triclinic CuB2S4O16 [P-1] by DFT-r2SCAN (remark: without LO-TO splitting) -> highest phonon wavenumber at q = 0 (without LO–TO splitting) 1380 1/cm
V2RhPd [P4/mmm] by PET-OMat-S (machine-learned potential) (remark: without LO-TO splitting) -> highest phonon wavenumber at q = 0 (without LO–TO splitting) 290 1/cm
TaAu [Cmme], at 5 GPa by DFT-PBEsol (remark: without LO-TO splitting) -> highest phonon wavenumber at q = 0 (without LO–TO splitting) 194 1/cm
Rb4K2Fe2O5 [C2/m] by r2SCAN+U (remark: without LO-TO splitting) -> highest phonon wavenumber at q = 0 (without LO–TO splitting) 683 1/cm
monoclinic TaInO4 [C2/m], lattice parameters set to InVO4 values by DFT-r2SCAN (remark: without LO-TO splitting) -> highest phonon wavenumber at q = 0 (without LO–TO splitting) 1040 1/cm [experiment: unstrained TaInO4 (P2/c): highest zone-centre phonon 829 cm⁻¹ (powder, Raman scattering)]
LaNiSb [P63/mmc] by DFT-r2SCAN (remark: has imaginary modes; without LO-TO splitting) -> highest phonon wavenumber at q = 0 (without LO–TO splitting) 213 1/cm
Be4ZrTi [Immm], -0.5% biaxial strain in the (001) plane by PET-MAD-S 1.6 (machine-learned potential) (remark: without LO-TO splitting) -> highest phonon wavenumber at q = 0 (without LO–TO splitting) 608 1/cm
tetragonal ScCs2Br5 [P4/mmm] by PET-OMAD-S (machine-learned potential) (remark: without LO-TO splitting) -> highest phonon wavenumber at q = 0 (without LO–TO splitting) 250 1/cm
rhombohedral AlSc3O6 [R-3] by DFT-r2SCAN (remark: without LO-TO splitting) -> highest phonon wavenumber at q = 0 (without LO–TO splitting) 709 1/cm
Cs2AgPbF6 [Fm-3m] by DFT-r2SCAN (remark: without LO-TO splitting) -> highest phonon wavenumber at q = 0 (without LO–TO splitting) 313 1/cm
Mg8Mn3O11 [R-3m] by r2SCAN+U (remark: without LO-TO splitting) -> highest phonon wavenumber at q = 0 (without LO–TO splitting) 689 1/cm
CdI2-type HfSe2, shear strain of +4.5% between the [1-100] and [0001] directions by rVV10 (remark: without LO-TO splitting) -> highest phonon wavenumber at q = 0 (without LO–TO splitting) 206 1/cm
MoGeSi [P4/mmm] by DFT-PBEsol (remark: without LO-TO splitting) -> highest phonon wavenumber at q = 0 (without LO–TO splitting) 414 1/cm
tetragonal Ni4Rh [I4/mmm] by DFT-r2SCAN (remark: doubtful; without LO-TO splitting) -> highest phonon wavenumber at q = 0 (without LO–TO splitting) 284 1/cm
monoclinic InPd2F8 [C2/m] by DFT-r2SCAN (remark: without LO-TO splitting) -> highest phonon wavenumber at q = 0 (without LO–TO splitting) 599 1/cm
rhombohedral GaIn2Y2N5 [R-3m], (10-10)-plane biaxial strain: -2.25%, cell clamped out of plane by DFT-PBEsol (remark: without LO-TO splitting) -> highest phonon wavenumber at q = 0 (without LO–TO splitting) 610 1/cm